formula	space group	case	functional	remark	result	lab value
δ-HAlO$_{2}$	Pmn2$_{1}$	under biaxial strain of +3% in the (001) plane	DFT (PBEsol)	-	shear modulus (Hill average) 129.2 GPa; Young's modulus (Hill average) 298.6 GPa; energy relative to the unstrained cell 15.28 meV/atom; mean in-plane stress, positive in tension 11.21 GPa; Poisson's ratio (Hill average) 0.155	unstrained HAlO2 (Pmn21): shear modulus 145.2 GPa (single crystal, Brillouin scattering)
Ta$_{2}$ZrC$_{3}$	I4/mmm	-	PET-OMAD-S (machine-learned potential)	-	shear modulus (Hill average) 156.7 GPa; Young's modulus (Hill average) 395.2 GPa; elastic constant C11 471.2 GPa; elastic constant C12 243.3 GPa; elastic constant C13 105.0 GPa; elastic constant C33 626.7 GPa	-
ferroelectric LiTaO3	R3c	-	PET-OMAD-S (machine-learned potential)	-	shear modulus (Hill average) 89.24 GPa; Young's modulus (Hill average) 217.2 GPa; elastic constant C11 229.3 GPa; elastic constant C12 51.94 GPa; elastic constant C13 82.73 GPa; elastic constant C33 266.2 GPa	shear modulus 92.02 GPa (trigonal, 298 K, Hill average of single-crystal elastic constants), Young's modulus 200 GPa (approximate value), C11 237.8 GPa (trigonal, single crystal, 293 K, ultrasonic), C12 47 GPa (single crystal, 298 K, constant field), C13 80 GPa (trigonal, single crystal, constant electric field), C33 278.1 GPa (single crystal, 298 K, constant electric field)
Hf$_{2}$Zr$_{3}$TiC$_{2}$N$_{4}$	Amm2	-	PET-OMat-S (machine-learned potential)	-	shear modulus (Hill average) 154.3 GPa; Young's modulus (Hill average) 380.5 GPa; highest zone-centre vibration of the computed cell 600.7 cm⁻¹; energy of mixing from HfZr2CN2 and HfTi2CN2 in the I4mm structure 29.82 meV/atom	-
matlockite-type BaFI	P4/nmm	-	DFT (PBEsol)	-	shear modulus (Hill average) 17.22 GPa; Young's modulus (Hill average) 44.15 GPa; elastic constant C11 60.95 GPa; elastic constant C12 25.40 GPa; elastic constant C13 27.23 GPa	C11 55.8 GPa (sound velocities)
rock-salt strontium sulfide	-	-	DFT (r2SCAN)	-	shear modulus (Hill average) 35.15 GPa; Young's modulus (Hill average) 86.21 GPa; elastic constant C11 119.8 GPa; elastic constant C12 18.83 GPa; elastic constant C44 27.50 GPa	-
ordered Sn$_{0.375}$Si$_{0.625}$	P-4m2	-	PET-OMAD-S (machine-learned potential)	-	shear modulus (Hill average) 31.67 GPa; Young's modulus (Hill average) 81.48 GPa; elastic constant C11 112.2 GPa; elastic constant C12 29.73 GPa; elastic constant C13 48.76 GPa; elastic constant C33 92.93 GPa	-
In2GaAsSb2	I-4m2	-	PET-OMat-S (machine-learned potential)	-	shear modulus (Hill average) 22.08 GPa; Young's modulus (Hill average) 56.34 GPa; elastic constant C11 76.05 GPa; elastic constant C12 17.74 GPa; elastic constant C13 32.16 GPa; elastic constant C33 60.94 GPa	-
GaAl$_{2}$NSb$_{2}$	Cm	-	PET-MAD-S 1.6 (machine-learned potential)	-	shear modulus (Hill average) 36.92 GPa; Young's modulus (Hill average) 94.23 GPa; Poisson's ratio (Hill average) 0.276; longitudinal speed of sound in a polycrystal 4.886 km/s; transverse speed of sound in a polycrystal 2.718 km/s; elastic Debye temperature 326.1 K	-
BaZn$_{2}$Si$_{2}$	I4/mmm	-	PET-OMAD-S (machine-learned potential)	-	shear modulus (Hill average) 44.98 GPa; Young's modulus (Hill average) 110.0 GPa; elastic constant C11 111.3 GPa; elastic constant C12 35.74 GPa; elastic constant C13 46.82 GPa; elastic constant C33 116.1 GPa	-
ordered In0.25Ga0.25Al0.5N	P-42m, No. 111	-	SevenNet-l3i5+D3(BJ) (machine-learned potential)	-	shear modulus (Hill average) 87.89 GPa; Young's modulus (Hill average) 225.2 GPa; elastic constant C11 238.1 GPa; elastic constant C12 138.2 GPa; elastic constant C13 138.4 GPa; elastic constant C33 236.6 GPa	-
W$_{2}$NbCN$_{2}$	P3m1	-	PET-OMat-S (machine-learned potential)	-	shear modulus (Hill average) 196.7 GPa; Young's modulus (Hill average) 494.7 GPa; elastic constant C11 616.3 GPa; elastic constant C12 199.0 GPa; elastic constant C13 180.7 GPa; elastic constant C33 710.1 GPa	-
BaSrZrRuO$_{6}$	F-43m	-	MACE-MPA-0 (machine-learned potential)	-	shear modulus (Hill average) 76.28 GPa; Young's modulus (Hill average) 197.8 GPa; highest zone-centre vibration of the computed cell 753.1 cm⁻¹; energy of mixing from Sr2ZrRuO6 and Ba2ZrRuO6 in the I4/m structure 10.05 meV/atom; Poisson's ratio (Hill average) 0.296; longitudinal speed of sound in a polycrystal 6.567 km/s	-
rock-salt cesium fluoride	-	1 GPa	PET-OMAD-S (machine-learned potential)	-	shear modulus (Hill average) 11.69 GPa; Young's modulus (Hill average) 30.92 GPa; elastic constant C11 57.00 GPa; elastic constant C12 15.17 GPa; elastic constant C44 7.75 GPa; Poisson's ratio (Hill average) 0.323	CsF (Fm-3m) at ambient pressure: C44 7.75 GPa (300 K), Poisson's ratio 0.318 (Voigt-Reuss-Hill average of Haussühl's measured elastic constants); CsF (NaCl structure, Fm-3m) at ambient pressure: shear modulus 9.61 GPa (polycrystal, 298 K, Voigt-Reuss-Hill average of single-crystal constants, from single-crystal elastic constants), Young's modulus 25.41 GPa (polycrystal, 298 K, Voigt-Reuss-Hill average of single-crystal constants, from single-crystal elastic constants), C11 44.06 GPa (single crystal, 298 K, adiabatic, ultrasonic), C12 13.8 GPa
face-centered cubic barium	-	-	PET-OMAD-S (machine-learned potential)	-	shear modulus (Hill average) 5.06 GPa; Young's modulus (Hill average) 12.12 GPa; elastic constant C11 9.10 GPa; elastic constant C12 5.49 GPa; elastic constant C44 9.76 GPa; Poisson's ratio (Hill average) 0.198	Ba (bcc, Im-3m): shear modulus 4.9 GPa, Young's modulus 12.4 GPa, Poisson's ratio 0.28 (polycrystal, derived from measured elastic moduli)
lanthanum(III) selenide	P-3m1	-	DFT (PBEsol)	-	shear modulus (Hill average) 16.23 GPa; Young's modulus (Hill average) 44.07 GPa; elastic constant C11 84.52 GPa; elastic constant C12 54.96 GPa; elastic constant C13 47.27 GPa	-
face-centered cubic aluminum	-	-	DFT (PBEsol)	doubtful	shear modulus (Hill average) 37.43 GPa; Young's modulus (Hill average) 97.63 GPa; Poisson's ratio (Hill average) 0.304; longitudinal speed of sound in a polycrystal 6.922 km/s; transverse speed of sound in a polycrystal 3.673 km/s; elastic Debye temperature 483.5 K	shear modulus 26 GPa (typical value), Young's modulus 72 GPa (fcc, 298 K), Poisson's ratio 0.33 (>99.5% pure), longitudinal speed of sound 6.4 km/s (isotropic material), transverse speed of sound 3.04 km/s (polycrystal, 295 K), Debye temperature 428 K (compiled low-temperature limit)
In$_{2}$ScN$_{3}$	P-3m1	-	PET-OMAD-S (machine-learned potential)	-	shear modulus (Hill average) 100.5 GPa; Young's modulus (Hill average) 253.5 GPa; elastic constant C11 334.3 GPa; elastic constant C12 111.9 GPa; elastic constant C13 94.27 GPa; elastic constant C33 325.9 GPa	-
Hf$_{4}$TiCN$_{4}$	R3m	-	SevenNet-l3i5 (machine-learned potential)	-	shear modulus (Hill average) 128.3 GPa; Young's modulus (Hill average) 329.7 GPa; elastic constant C11 414.3 GPa; elastic constant C12 169.6 GPa; elastic constant C13 180.9 GPa; elastic constant C33 406.8 GPa	Hf4TiCN4 (alloy, Fm-3m): Young's modulus 410 GPa (sound velocity)
ordered Ga$_{0.5}$Al$_{0.5}$Sb	R3m	-	DFT (PBEsol)	-	shear modulus (Hill average) 29.89 GPa; Young's modulus (Hill average) 75.41 GPa; elastic constant C11 97.66 GPa; elastic constant C12 32.80 GPa; elastic constant C13 27.47 GPa	-
Nb$_{2}$W$_{2}$Mo	C2/m	-	PET-MAD-S 1.6 (machine-learned potential)	-	shear modulus (Hill average) 73.64 GPa; Young's modulus (Hill average) 193.2 GPa	-
TiAgGa$_{2}$	P4/mmm	-	PET-OMAD-S (machine-learned potential)	-	shear modulus (Hill average) 42.28 GPa; Young's modulus (Hill average) 112.0 GPa; elastic constant C11 145.3 GPa; elastic constant C12 84.61 GPa; elastic constant C13 89.73 GPa; elastic constant C33 141.0 GPa	-
zircon-type yttrium orthovanadate	-	-	DFT (PBEsol)	-	shear modulus (Hill average) 50.72 GPa; Young's modulus (Hill average) 135.6 GPa; elastic constant C11 248.3 GPa; elastic constant C12 50.75 GPa; elastic constant C13 87.23 GPa	Young's modulus 133 GPa, C11 244.5 GPa (zircon, 300 K, ultrasonic), C12 48.9 GPa, C13 81.2 GPa
ordered Si$_{0.5}$Sn$_{0.5}$	Imm2	-	PET-OMAD-S (machine-learned potential)	-	shear modulus (Hill average) 23.63 GPa; Young's modulus (Hill average) 61.74 GPa; Poisson's ratio (Hill average) 0.306; Vickers hardness (empirical estimate) 3.569 GPa; longitudinal speed of sound in a polycrystal 4.432 km/s; transverse speed of sound in a polycrystal 2.343 km/s	-
zinc-blende CdTe	F-43m	-2% biaxial strain in the (001) plane	DFT (PBEsol)	-	shear modulus (Hill average) 13.69 GPa; Young's modulus (Hill average) 37.20 GPa; energy relative to the unstrained cell 3.775 meV/atom; mean in-plane stress, positive in tension -0.854 GPa; Poisson's ratio (Hill average) 0.359	unstrained CdTe (F-43m): shear modulus 14 GPa (polycrystal, 298 K), Young's modulus 36.5 GPa (polycrystal, 298 K, hot-pressed), Poisson's ratio 0.4
CaAgTeF	P4/nmm	-	DFT (PBEsol)	-	shear modulus (Hill average) 26.36 GPa; Young's modulus (Hill average) 68.99 GPa; elastic constant C11 102.0 GPa; elastic constant C12 41.50 GPa; elastic constant C13 45.29 GPa	-
In	Cmce	-	PET-OMAD-S (machine-learned potential)	-	shear modulus (Hill average) 13.36 GPa; Young's modulus (Hill average) 36.01 GPa; highest zone-centre vibration of the computed cell 163.4 cm⁻¹; Poisson's ratio (Hill average) 0.348; longitudinal speed of sound in a polycrystal 2.905 km/s; transverse speed of sound in a polycrystal 1.404 km/s	In (A6 (tetragonal), I4/mmm): transverse speed of sound 710 m/s; In (A6, I4/mmm): shear modulus 3.68 GPa; In (I4/mmm): Young's modulus 10.8 GPa (annealed), Poisson's ratio 0.45 (polycrystal, ultrasonic pulse-echo), longitudinal speed of sound 2.56 km/s (polycrystal, 293 K)
Sc$_{2}$AlN$_{3}$	I4/mmm	+1.5% [001] uniaxial strain	DFT (PBEsol)	-	shear modulus (Hill average) 163.8 GPa; Young's modulus (Hill average) 390.0 GPa; elastic constant C11 459.2 GPa; elastic constant C12 70.25 GPa; elastic constant C13 122.0 GPa	-
CsCl-type CaCd	-	-	PET-OMAD-S (machine-learned potential)	-	shear modulus (Hill average) 19.81 GPa; Young's modulus (Hill average) 50.26 GPa; elastic constant C11 50.42 GPa; elastic constant C12 29.07 GPa; elastic constant C44 29.94 GPa; Poisson's ratio (Hill average) 0.269	-
ordered InTe$_{0.5}$Se$_{0.5}$	R3m	-	rev-vdW-DF2	doubtful	shear modulus (Hill average) 13.05 GPa; Young's modulus (Hill average) 33.24 GPa; elastic constant C11 55.18 GPa; elastic constant C12 16.82 GPa; elastic constant C13 12.73 GPa; elastic constant C33 33.16 GPa	-
zircon-type lutetium orthovanadate	-	6 GPa	DFT (PBEsol)	-	shear modulus (Hill average) 57.35 GPa; Young's modulus (Hill average) 155.2 GPa; elastic constant C11 319.3 GPa; elastic constant C12 78.34 GPa; elastic constant C13 111.4 GPa	-
Nb$_{2}$VCN$_{2}$	I4mm	-	PET-OMAD-S (machine-learned potential)	-	shear modulus (Hill average) 152.2 GPa; Young's modulus (Hill average) 387.6 GPa; elastic constant C11 483.4 GPa; elastic constant C12 272.2 GPa; elastic constant C13 118.5 GPa; elastic constant C33 580.6 GPa	-